Measured properties

When Rb2MnSe2 (Ibam, 20 atoms per cell, diffraction) is measured, the conventional cell volume is 662.7 Å³, or 33.13 Å³ per atom.

When GaP (F-43m, 8 atoms per cell) is measured, the conventional cell volume is 162.8 Å³, or 20.35 Å³ per atom.

When MgAs4 (P41212, 20 atoms per cell, diffraction) is measured, the conventional cell volume is 458.1 Å³, or 22.91 Å³ per atom.

When Rb2GeF6 (P63mc, Z = 2, diffraction) is measured, the conventional cell volume is 294.3 Å³, or 16.35 Å³ per atom.

When C3H5O3 (C2, 44 atoms per cell, 296 K, diffraction) is measured, the conventional cell volume is 406.3 Å³, or 9.23 Å³ per atom.

Researchers measured Li4TbF8 (Pnma, 52 atoms per cell, 293 K, diffraction) and found that its conventional cell volume is 537.7 Å³, or 10.34 Å³ per atom.

When PtSb (NiAs type, P63/mmc, 4 atoms per cell) is measured, the conventional cell volume is 80.8 Å³, or 20.20 Å³ per atom.

When C3H5O2NCl (P-1, Z = 2, 296 K, diffraction) is measured, the conventional cell volume is 236.2 Å³, or 9.84 Å³ per atom.

When AlCo (β, CsCl type, Pm-3m, Z = 1) is measured, the conventional cell volume is 23.49 Å³, or 11.75 Å³ per atom.

When Er2V2O7 (Fd-3m, 88 atoms per cell, X-ray diffraction) is measured, the conventional cell volume is 997.7 Å³, or 11.34 Å³ per atom.

When KNdP4O12 (P21, Z = 2, diffraction) is measured, the conventional cell volume is 493.8 Å³, or 13.72 Å³ per atom.

When DyI3 (hexagonal, R-3, hexagonal axes, 24 atoms per cell) is measured, the conventional cell volume is 1012 Å³, or 42.15 Å³ per atom.

Researchers measured LaOs2 (Fd-3m, Z = 8, diffraction) and found that its conventional cell volume is 463 Å³, or 19.29 Å³ per atom.

When H5C3SN3 (P21/c, Z = 4, 150 K, diffraction) is measured, the conventional cell volume is 540.3 Å³, or 11.26 Å³ per atom.

When Sr2Nb5O9 (P4/mmm, 16 atoms per cell, 293 K, diffraction) is measured, the conventional cell volume is 206.4 Å³, or 12.90 Å³ per atom.

When SnSe (NaCl type, Fm-3m, Z = 4) is measured, the conventional cell volume is 218.5 Å³, or 27.31 Å³ per atom.

Researchers measured YbBi2IO4 (P4/mmm, 8 atoms per cell, diffraction) and found that its conventional cell volume is 143.4 Å³, or 17.92 Å³ per atom.

Researchers measured U5Re3C8 (P4/mbm, Z = 2, diffraction) and found that its conventional cell volume is 422.7 Å³, or 13.21 Å³ per atom.

Researchers measured C11H4O3S2 (P21, Z = 2, 173 K, diffraction) and found that its conventional cell volume is 488 Å³, or 12.20 Å³ per atom.

When K4P3 (Cmcm, 28 atoms per cell, diffraction) is measured, the conventional cell volume is 836 Å³, or 29.86 Å³ per atom.

Researchers measured TiH2 (γ, face-centred cubic, Fm-3m, 12 atoms per cell) and found that its conventional cell volume is 88.72 Å³, or 7.39 Å³ per atom.

When CrCuS2 (R3m, hexagonal axes, Z = 3, 300 K, diffraction) is measured, the conventional cell volume is 196.2 Å³, or 16.35 Å³ per atom.

Researchers measured Pr3Si2 (P4/mbm, Z = 2) and found that its conventional cell volume is 263.1 Å³, or 26.31 Å³ per atom.

Researchers measured W2C (ε-Fe2N type, P-31m, Z = 3, powder, neutron diffraction) and found that its conventional cell volume is 110.2 Å³, or 12.24 Å³ per atom.

When MnPt5P (layered tetragonal, P4/mmm, 7 atoms per cell, 296 K, single crystal X-ray diffraction) is measured, the conventional cell volume is 104.8 Å³, or 14.97 Å³ per atom.

When Mn2P (C22, P-62m, Z = 3) is measured, the conventional cell volume is 109.4 Å³, or 12.15 Å³ per atom.

When PdH (β, NaCl type, Fm-3m, 8 atoms per cell, extrapolated to stoichiometric PdH) is measured, the conventional cell volume is 69.43 Å³, or 8.68 Å³ per atom.

Researchers measured CeNi4Mn (cubic MgCu4Sn-type, F-43m, 24 atoms per cell, 300 K, neutron powder diffraction) and found that its conventional cell volume is 341.3 Å³, or 14.22 Å³ per atom.

When ErNiSb (half-Heusler, MgAgAs type, F-43m, Z = 4) is measured, the conventional cell volume is 243.8 Å³, or 20.32 Å³ per atom.

Researchers measured CeTl5Ni2N12O24 (Pn-3, Z = 2, diffraction) and found that its conventional cell volume is 1174 Å³, or 13.34 Å³ per atom.

Researchers measured Mg3N2 (anti-bixbyite, Ia-3, Z = 16, neutron diffraction) and found that its conventional cell volume is 985.9 Å³, or 12.32 Å³ per atom.

Researchers measured V3Sn (Pm-3n, 8 atoms per cell, diffraction) and found that its conventional cell volume is 123.1 Å³, or 15.39 Å³ per atom.